DFT results

Q: What does DFT (r2SCAN) give for Mg5CuAu4 (P4/mmm)?
A: The Im ε_inter at ħω = 0.5 eV is 34, the Im ε_inter at ħω = 0.75 eV is 20, the Im ε_inter at ħω = 1 eV is 21, the Im ε_inter at ħω = 1.25 eV is 27, the Im ε_inter at ħω = 1.5 eV is 32 and the Im ε_inter at ħω = 2 eV is 12.

Q: What does DFT (r2SCAN) give for InAl2NP2(1 0 0) (No. 119) (5.6 Å slab)?
A: The γ_surf is 0.95 J/m².

Task: estimate the N12 result for Al3As2Bi (No. 44).
Answer: effective mass of electrons 0.07 m_0

Q: What does r2SCAN+U give for Ca(VO)2(PO4)2·4H2O (No. 1)?
A: The depth of the other spin channel's band edge below the valence band maximum is 1.48 eV and the conduction band edge splitting ΔE_c between spin channels is 0.75 eV.

Q: What does HSE06+D3 give for HfMo2O8 (P-3m1) (remark: without LO-TO splitting)?
A: The highest-frequency Γ mode without LO–TO splitting is 1054 cm^-1.

Q: What does DFT (r2SCAN) give for NaCl-type strontium monoxide?
A: The net spin moment is 0.00 μB/atom.

Q: What does DFT (r2SCAN) give for LiGe2N3 (No. 36)?
A: The density ρ is 4.86 g/cm^3, the E_compound − E_competing phases is -120 meV atom⁻¹ and the atomization energy per atom is 4.40 eV per atom.

Task: estimate the rVV10 result for zincblende gallium mononitride (No. 216).
Answer: ΔE_f -0.49 eV per atom
Experimentally, GaN (P63mc) has a formation enthalpy of -160 kJ/mol, or -0.81 eV/atom (298 K, thermochemical tables).

Q: What does r2SCAN + SOC give for Co28Al (No. 217)?
A: The spin magnetization is 1.83 T.

Q: What does r2SCAN+rVV10 give for Sc2OsSn (No. 123) (remark: with spin-orbit coupling)?
A: The E_compound − E_competing phases is 60 meV atom⁻¹.

Q: What does DFT (r2SCAN) give for SrCuSbOSe2 (No. 11)?
A: The rms vibrational amplitude of Se in the a direction at 298 K is 0.101 Å, the rms displacement u_rms of Se along [010] at T = 298 K is 0.097 Å and the 298 K rms displacement ⟨u_c²⟩^(1/2) of selenium atoms is 0.109 Å.

Q: What does DFT (r2SCAN) give for gallium metaphosphate(0 1 1) (No. 14) (outermost layer a half layer of Ga2O6, subsurface P)?
A: The outward displacement of the outermost Ga atoms relative to the slab centre is -0.58 Å.

Task: estimate the DFT (r2SCAN) result for WInO4 (No. 65) (under uniaxial strain of +2% in the [010] direction).
Answer: electronic DOS in a window of about ±0.2 eV centered on the Fermi energy 0.181 states/eV per atom, ΔE vs. the undeformed cell 3.721 meV atom⁻¹ and uniaxial stress (tension positive) 5.154 GPa

Q: What does r2SCAN+rVV10 with HSE06 band edges give for substitutional S on the P site (SP) in BaP3 (No. 12) (8j site at (0.08, 0.27, 0.71)) (remark: further charges may be stable)?
A: The emission bandwidth at 300 K for hole capture by a center of charge -1 is 0.29 eV.

Task: estimate the r2SCAN+U result for La2MnGaO6 (No. 14).
Answer: number of 4s electrons per gallium atom in filled states 0.5, centre of gravity of the occupied Ga 4s states with respect to the top of the valence band -7.30 eV, number of 4p electrons per gallium atom in filled states 0.7, centre of gravity of the occupied Ga 4p states with respect to the top of the valence band -5.14 eV, number of 2p electrons per oxygen atom in filled states 4.9 and centre of gravity of the occupied O 2p states with respect to the top of the valence band -3.46 eV

Q: What does r2SCAN+U give for paraelectric hexagonal yttrium manganate (No. 194)?
A: The average Bader charge of Y is 2.26 e, the average Bader charge of Mn is 1.79 e and the average Bader charge of O is -1.35 e.

Task: estimate the DFT (r2SCAN) result for Y2Ru3Ge5 (No. 72).
Answer: unscreened Drude plasma frequency ħω_p 1.55 eV, minimum Drude plasma frequency over polarization directions 0.86 eV, energy of the lowest-lying plasmon 18.41 eV, opaque-surface solar absorptance α_sol 52 %, fraction of daylight transmitted by a 10-nm-thick film 26 % and bandwidth of hyperbolic dispersion 0.00 eV

Task: estimate the DFT-PBEsol result for DyPtSb (No. 119) (P = 3 GPa).
Answer: electronic DOS in a window of about ±0.4 eV centered on the Fermi energy 1.756 states/eV per atom and largest on-site spin moment 4.722 μB

Q: What does revPBE+D3 give for chalcopyrite ZnGeP2 (I-42d)?
A: The static ε_r is 13.0.
When it is measured, the static permittivity is 11.48 (chalcopyrite).

Q: What does HSE06 with spin-orbit coupling where it matters, over all directions give for BaIn2P2 (P63/mmc) (carriers: electrons)?
A: The effective mass of electrons is 0.18 m_0.

Task: estimate the r2SCAN+U shifted to the HSE06 gap result for double perovskite NaLaFeWO6.
Answer: calculated absorption onset relative to the band gap 0.09 eV, photon energy hν at the 10 per micron onset of direct absorption 2.84 eV, α at 589 nm (direct transitions only) 0.00 per μm and ideal solar cell efficiency for a 0.5 μm thick absorber with direct absorption only 10.9 %

Q: What does r2SCAN+rVV10 with HSE06 band edges give for tetragonal ZnSnAs2(110) on a trigonal BaMg2Sb2(0001) substrate?
A: The ΔE_v (film relative to the substrate) is -0.0666 eV and the ΔE_c (film relative to the substrate) is -0.589 eV.

Task: estimate the DFT-PBEsol result for VNi2Sn (Fm-3m) (on the lattice of NbNi2Sn) (remark: without LO-TO splitting).
Answer: highest-frequency Γ mode without LO–TO splitting 178 cm^-1

Q: What does DFT (r2SCAN) give for ScCo3B2 (No. 191) (under uniaxial strain of +2% in the [11-20] direction)?
A: The wavenumber of the lowest-lying optical phonon at the Brillouin zone centre (negative if imaginary) is 157.3 cm^-1.

Task: estimate the DFT (r2SCAN) result for Bi2Si2O7 (No. 12).
Answer: number of 6s electrons per bismuth atom in filled states 1.8, centre of gravity of the occupied Bi 6s states with respect to the top of the valence band -8.45 eV, number of 6p electrons per bismuth atom in filled states 1.2, centre of gravity of the occupied Bi 6p states with respect to the top of the valence band -4.67 eV, number of 3p electrons per silicon atom in filled states 0.9 and centre of gravity of the occupied Si 3p states with respect to the top of the valence band -5.03 eV

Task: estimate the HSEsol result for ordered Mg0.5Cd0.5S0.25Te0.75 (No. 8).
Answer: calculated band gap 2.05 eV

Task: estimate the PET-MAD-S 1.6 (machine-learned potential) result for ZnHg2STe2 (No. 156).
Answer: G_VRH 13.55 GPa, Young's modulus (Voigt–Reuss–Hill average) 36.93 GPa, elastic modulus C11 59.01 GPa, elastic modulus C12 35.27 GPa, elastic modulus C13 33.18 GPa and elastic modulus C33 89.13 GPa

Q: What does r2SCAN+rVV10 give for a cubic Co2MnSi(110)/cubic BaO(100) stack?
A: The shortest nearest-neighbor distance across the interface is 1.86 Å and the interfacial dipole energy is 2.84 eV.

Task: estimate the DFT (r2SCAN) result for Sr5CaZn6 (No. 65).
Answer: reflectance (λ = 450 nm) 61 %, reflectance (λ = 550 nm) 62 %, reflectance (λ = 633 nm) 59 % and reflectance (λ = 650 nm) 58 %

Task: estimate the hybrid DFT (HSE06) result for RhAsSe (No. 198) (P = 10 GPa).
Answer: calculated band gap 1.68 eV

Q: What does r2SCAN with HSE06 band edges give for a S-site vacancy (VS) in monoclinic digallium trisulfide (Wyckoff site 4a, (x, y, z) = (0.2, 0.09, 0.63), atomic chemical potentials minimizing the defect formation energy)?
A: The formation energy at the VBM for charge state +2 is -0.32 eV, the formation energy at the VBM for charge state +1 is 0.68 eV, the formation energy at the VBM for charge state 0 is 0.72 eV, the formation energy at the VBM for charge state -1 is 3.15 eV and the formation energy at the VBM for charge state -2 is 5.63 eV.

Task: estimate the TPSS result for PdAu (No. 166) (4/4 SL).
Answer: calculated band gap 0.00 eV